When Ga1 Lu1 S1 Se2 Te1 Zn1 in P1 is calculated with HISS, the volume is 27.5 Å³/atom.
We ran HSE06 on C₂₄H₃₂N₁₀NiO₁₀ in P1̄ and found that its calculated band gap is 3.44 eV.
When Fm-3m AgBr(100) on Fm-3m BaO(100), fit 2 is calculated with r²SCAN+rVV10 with HSE06 band edges, the valence offset (film less substrate) is 0.0840 eV and the conduction offset (film less substrate) is -1.20 eV.
We ran r2SCAN on Pd4 Pt2 Zn1 in C2/m and found that its nearest neighbours (Pd–Pt) is 2.72 Å, its nearest neighbours (Pd–Pd) is 2.73 Å and its nearest neighbours (Pd–Zn) is 2.73 Å.
We ran r2SCAN on Al1 Os1 Ru6 Ti6 in R3̄m and found that its shear modulus is 121 GPa and its Young's modulus is 310 GPa.
When Cd3(BO3)2 in P-1 is calculated with r2SCAN, the energy above hull is 0.0 meV/atom, the cohesive energy is 4.88 eV/atom and the density is 5.61 g/cm³.
We ran r2SCAN on Bi2 Lu1 Y1 in P4/mmm and found that its volume is 30.7 Å³/atom.
When the (0001) surface of rhombohedral LaOF in R-3m is calculated with r2SCAN, the surface ionization energy is 6.00 eV.
We ran r2SCAN on Ge1 Ir2 Zr2 in C2/c and found that its mean interband ε2 from 800 to 2500 nm is 43.
When Ni2Mn3O8 in C2/m is calculated with r²SCAN+U, the magnetic moment is 0.38 μB/atom.
When Bi1 In1 in P4/nmm (biaxial ε_∥ = +1.5%, (100) plane) is calculated with MACE-MPA-0 (machine-learned potential), the volume is 32.3 Å³/atom. In the lab, unstrained Bi1 In1 (P4/nmm) shows a volume of 29.88 Å³/atom (diffraction).
We ran PBEsol on Mg7ZnSn4 in P-43m and found that its lowest optical phonon at the zone centre (negative if imaginary) is 43.32 cm⁻¹.
We ran r²SCAN+rVV10 on Mg1 Na2 Te6 Zr2 in C2/m and found that its field gradient Vzz (Na) is 0.12 ×10²¹ V/m², its field gradient's asymmetry (Na) is 0.65, its quadrupole coupling size (Na) is 0.302 MHz, its highest NQR line (Na) is 0.161 MHz, its field gradient Vzz (Mg) is -0.36 ×10²¹ V/m² and its field gradient's asymmetry (Mg) is 0.39.
When Ba4 I1 Sb1 Te2 in P2/m is calculated with r²SCAN+rVV10 shifted to the HSE06 gap, the calculated onset above band gap is 0.21 eV, the onset of direct absorption at 10 per μm is 2.21 eV, the direct absorption at 589 nm is 9.0 per μm and the efficiency of an ideal solar cell 0.5 μm thick by direct absorption is 24.0 %.
We ran r2SCAN on Ga2 La2 Zn1 in C2/m and found that its states at the Fermi level per eV per atom of its element (La 5d) is 0.79, its states at the Fermi level per eV per atom of its element (La 4f) is 0.078, its states at the Fermi level per eV per atom of its element (Zn 3d) is 0.011, its states at the Fermi level per eV per atom of its element (Ga 4s) is 0.021 and its states at the Fermi level per eV per atom of its element (Ga 4p) is 0.37.
We ran HSE06 on Ag2 Rh1 Zn4 in I4/mmm and found that its calculated band gap is 0.00 eV.
When Rb4Ac3BiS8 in R-3m is calculated with r²SCAN shifted to the HSE06 gap + SOC, the onset of direct absorption at 1 per μm is 2.92 eV, the calculated onset above band gap is 0.02 eV, the onset of direct absorption at 10 per μm is 2.98 eV, the direct absorption at 589 nm is 0.00 per μm and the efficiency of an ideal solar cell 0.5 μm thick by direct absorption is 5.6 %.
When Cu3 Pt5 in P1 is calculated with r2SCAN, the unscreened plasma energy of free electrons is 3.52 eV, the least unscreened plasma energy over polarisations is 2.95 eV, the plasmonic quality −ε1/ε2 at 633 nm is 0.73, the sunlight absorbed by an opaque piece is 28 %, the daylight through a 10 nm film is 19 % and the width of hyperbolic range is 0.00 eV.
We ran r²SCAN+rVV10 on Nd1 S2 Tl1 in R3̄m and found that its formation energy is -1.68 eV/atom.
We ran r²SCAN+rVV10 on Cs2PdAuBr6 in I4/mmm and found that its plasma frequency is 3.30 eV, its rms Fermi velocity is 9.03 ×10⁵ m/s, its resistivity times mean free path is 42.1 ×10⁻¹⁶ Ω m², its lowest plasma frequency is 1.55 eV, its highest plasma frequency is 3.89 eV and its resistivity times mean free path along best axis is 30.7 ×10⁻¹⁶ Ω m².
We ran HSE06+D3(BJ) on Se3 Zr1 in P2₁/m (+1% axial strain in the [010] direction) (remark: without LO-TO splitting) and found that its highest zone-center phonon is 310 cm-1. In experiments on unstrained Se3 Zr1 (Se3 Zr1 type, P21/m), the highest zone-centre phonon is 302 cm⁻¹ (Ag mode, Se-Se pair stretch, Raman).
We ran r2SCAN on Dy2 Mn3 Si5 in P4/mnc and found that its formation energy is -0.60 eV/atom.
We ran r2SCAN on thenardite-type Cd₂SiO₄ (for T = 600 K) and found that its lattice thermal conductivity is 2.1 W/(m K), its isotopically pure lattice thermal conductivity is 2.1 W/(m K), its lattice thermal conductivity in 100 nm grains is 1.8 W/(m K), its lattice thermal diffusivity is 0.69 mm²/s, its isochoric heat capacity is 3.01 MJ/(m³ K) and its heat capacity weighted anharmonic linewidth percent of frequency is 7.2.
We ran r2SCAN on NiPt3 in Pmmm and found that its elastic constant (C11) is 398 GPa, its elastic constant (C12) is 179 GPa, its elastic constant (C13) is 187 GPa, its elastic constant (C22) is 300 GPa, its elastic constant (C23) is 253 GPa and its elastic constant (C33) is 316 GPa.
We ran GW (G0W0@r²SCAN) on Lu6WO12 in R-3 and found that its calculated band gap is 4.93 eV.
When amorphous Sn₇Se₉₃ (at.%) is calculated with r²SCAN+rVV10 (remark: a learned potential made the glass; this method failed its lab check; its conductivities tend to be low), the Allen-Feldman thermal conductivity at 300 K is 0.132 W/(m K) and the thermal diffusivity at 300 K is 0.104 mm²/s.
When Ga2 Mg2 Sr1 in I4/mmm is calculated with r2SCAN, the absorption of a small sphere in water (400 to 700 nm) is 21 μm²/μm³ and the absorption of a small sphere in water (700 to 1350 nm) is 6.2 μm²/μm³.
We ran r2SCAN on Al1 Fe4 Ir2 Si1 in P4̄m2 and found that its magnetic moment is 1.32 μB/atom.
We ran r²SCAN+rVV10 with HSE06 band edges on a BaS₃(100)/RuGa₂(001) heterostructure and found that its valence offset (film less substrate) is -0.919 eV and its conduction offset (film less substrate) is 0.943 eV.
We ran r2SCAN on Ca2 In9 La1 in P4/mmm (remark: metallic, and in good metals electrons carry most of the heat) and found that its bulk over shear modulus is 1.74, its longitudinal sound speed is 3.52 km/s, its transverse sound speed is 2.01 km/s, its mean sound speed is 2.23 km/s, its Debye temperature is 224 K and its minimum lattice thermal conductivity is 0.48 W/(m K).
We ran HSE06 + SOC on negative charge carriers (e⁻) in Ca1 O12 S3 Ti1 in R3c (remark: The electrons are so heavy that they may hop rather than move in bands, which the calculation assumes) and found that its highest power factor over relaxation time (300 K) is 7.4 ×10¹⁰ W/(m K² s), its highest power factor over relaxation time (600 K) is 5.9 ×10¹⁰ W/(m K² s) and its highest power factor over relaxation time (900 K) is 5.0 ×10¹⁰ W/(m K² s).
We ran r²SCAN+rVV10 on a SrHfO₃(001)/Ta(110) junction (remark: an idealized interface; this method failed its lab check) and found that its inverse interface capacitance with frozen ions is -2.0 m²/F and its added equivalent oxide thickness with frozen ions is -0.7 Å.